Calculated properties

According to DFT-r2SCAN, KSrYWO₆ in F4̄3m has an electron effective mass of 0.71 electron masses. At the rev-vdW-DF2 level, TiCoSi in P6̄2m (ε_[112̄0] = +2.4%, uniaxial) shows a density of states within about 0.2 eV of the Fermi level of 0.772 states/eV per atom. According to r²SCAN shifted to the HSE06 gap + spin-orbit coupling, RbScPo₂ in R3̄m has a theoretical onset above band gap of 0.59 eV, an onset of direct absorption at 10 per μm of 1.66 eV, a direct absorption at 589 nm of 23 per μm and an efficiency of an ideal solar cell 0.5 μm thick by direct absorption of 10.4 %. At the DFT-r2SCAN level, YNiAl₄Ge₂ (0001) in R3̄m (top layer half a plane of Y, then Ge) shows a work function of 2.38 eV. According to DFT-r2SCAN, hexagonal YPO₄ (evaluated at temperature T = 300 K) has a lattice thermal conductivity (a) of 3.1 W/(m K), a lattice thermal conductivity (b) of 3.1 W/(m K) and a lattice thermal conductivity (c) of 5.0 W/(m K). In the lab, YPO4 (I41/amd) shows a thermal conductivity of 12.02 W/(m K) (polycrystal, 98% dense, 293 K, from thermal diffusivity and specific heat). According to DFT-r2SCAN, Pt₆B in C2/c has a phonon-limited resistivity at 300 K along the best direction in r2SCAN of 14.40 μΩ cm. According to DFT-r2SCAN, Ca₄Ir₈As₇ in P2₁/m has a states at Fermi level with spin-orbit coupling of 0.41 per eV per atom. At the DFT-r2SCAN level, TaFe₅ in Cmmm shows a reflectance (450 nm) of 54 %, a reflectance (550 nm) of 56 %, a reflectance (633 nm) of 59 % and a reflectance (650 nm) of 59 %. According to a dielectric-dependent hybrid + spin-orbit coupling, the Pb0.5Ca0.5SnO3/Sr0.5Ba0.5TiO3 interface on Sr0.5Ba0.5TiO3(001) (remark: this method failed a lab check: barrier for electrons) has an electron barrier from the first layer into the second of -0.680 eV. At the HSE06+BSE level, LiZnBiF6 in P3 shows a binding energy of the lowest direct exciton of 1.167 eV, an energy of the lowest bright exciton of 5.536 eV and a refractive index at 589 nm with excitons of 1.841. At the r²SCAN+rVV10 level, Co₂PdTa₄Se₁₂ in C2/m shows a formation energy of -0.77 eV per atom. At the TASK level, Mg₃VO₄ in Cmmm (remark: doubtful) shows a hole mass (harmonic mean over directions) of 4.166 m_e. At the DFT-PBEsol level, Hg2Zn3Se4Te in R3m (+1% biaxial strain in the (0001) plane) shows an energy relative to the unstrained cell of 1.529 meV/atom and a mean in-plane stress, positive in tension of 0.934 GPa. At the HISS level, Mg₂Cd₃SSe₄ in R3m shows an electron effective mass of 0.17 electron masses. At the DFT-r2SCAN level, La₂NiGa₁₀ in I4/mmm shows a wavelength (dip in reflectance) of 440 nm and a reflectance (dip in reflectance) of 58 %. According to DFT-r2SCAN, LaFeGa in C2/m has an elastic constant (C46) of 7.0 GPa. At the r²SCAN+rVV10 level, SrS₃ (100) in Aea2 (top layer S, then SrS) shows a tensile surface stress averaged over directions of 0.4 N/m. At the DFT-r2SCAN level, Nb12PtSn3 in Pmmm shows a shear modulus of 67.4 GPa, a Young's modulus of 180 GPa, a Poisson ratio of 0.33, a density of 9.46 g/cm³, a hydrostatic bulk modulus of 180 GPa and a universal anisotropy index of 0.49. According to rVV10, IBrCl₂ in Cm has a lattice constant a of 8.768 Å, a lattice constant b of 7.018 Å, a lattice constant c of 6.555 Å, a density of 3.423 g/cm³, a mean distance to the nearest neighbour of 2.450 Å and a mean distance from I to its nearest neighbour of 2.463 Å. According to DFT-r2SCAN, Ag₂Pd₃Se₆ in C2/m has a field gradient Vzz (Ag) of -2.61 ×10²¹ V/m² and a field gradient's asymmetry (Ag) of 0.30. At the DFT-r2SCAN level, La6MgZn in I4/mmm shows a field gradient Vzz (Mg) of -0.46 ×10²¹ V/m², a field gradient's asymmetry (Mg) of 0.00, a quadrupole coupling size (Mg) of 2.20 MHz, a highest NQR line (Mg) of 0.661 MHz, a field gradient Vzz (Zn) of -0.55 ×10²¹ V/m² and a field gradient's asymmetry (Zn) of 0.00. According to r²SCAN + spin-orbit coupling, n-type carriers in MgAuO₂ in Cmmm (remark: The undoped crystal's own electrons and holes change the coefficient by 10 μV/K or more up to 10²¹ per cm³ at 300 K, up to 10²¹ at 600 K and up to 10²¹ at 900 K, and the second set's often at heavier doping and lower temperature too. Those values, of which some even have their sign reversed, hang on the overlap, and on giving electrons and holes the same relaxation time. r2SCAN can close a real gap. HSE06 gives these bands a gap of 0.37 eV) has a Seebeck coefficient at 300 K (doping 1e+18 per cm³) of -27 μV/K, a Seebeck coefficient at 300 K (doping 1e+19 per cm³) of -28 μV/K, a Seebeck coefficient at 300 K (doping 1e+20 per cm³) of -37 μV/K and a Seebeck coefficient at 300 K (doping 1e+21 per cm³) of -61 μV/K. According to DFT-r2SCAN, thortveitite (Sc2Si2O7) in C2/m has a density of 3.39 g/cm³, an energy above competing phases of -31 meV/atom and a cohesive energy of 6.81 eV/atom. Experimentally, it has a density of 3.39 g/cm³. According to r²SCAN+rVV10 shifted to the HSE06 gap, K₃InPu₂S₆ in C2/m has a refractive index at 589 nm (perpendicular to the ab plane) of 2.17, a refractive index at 589 nm (at 31° from b) of 2.57 and a refractive index at 589 nm (at 31° from a) of 2.64. According to BLYP, OsGa₂ (001) in Fddd (d_slab = 6.5 Å) (remark: doubtful: it includes the strain energy of another functional's geometry) has a surface energy of 1.05 J/m². At the DFT-HSE06 level, Li₃Lu₂ScPt₃Si₃ in Imm2 (remark: doubtful) shows a hole mass (harmonic mean over directions) of 0.253 m_e. At the DFT-r2SCAN level, a neutral palladium vacancy in Ca₅Pd₂ in C2/c (palladium-rich environment) shows a formation energy of 1.86 eV. According to DFT-r2SCAN, Rh₃GeBi₂ in Cmc2₁ has a states at Fermi level with spin-orbit coupling of 0.49 per eV per atom. At the r²SCAN+rVV10 and r²SCAN level, Ba₂CaAs₂ in P2₁/c shows an electron Frohlich coupling of 2.25, an electron polaron binding of 43 meV, an electron polaron mass of 1.6 m_e, a hole Frohlich coupling of 3.89, a hole polaron binding of 76 meV and a hole polaron mass of 7.8 m_e. At the DFT-r2SCAN level, Y3CoSn in P21/m shows a formation energy of -0.47 eV per atom. At the r²SCAN+rVV10 level, LaAlTe₃ in C2/m shows an elastic constant (C11) of 67.0 GPa, an elastic constant (C12) of 28.1 GPa, an elastic constant (C13) of 35.4 GPa, an elastic constant (C22) of 80.0 GPa, an elastic constant (C23) of 34.7 GPa and an elastic constant (C33) of 58.1 GPa. According to DFT-PBEsol, Y₂O₂(O₂) in C2/m has a volume of 12.6 Å³ per atom. In experiments on Y2O2(O2) (P21/c), the volume is 17.16 Å³/atom (diffraction).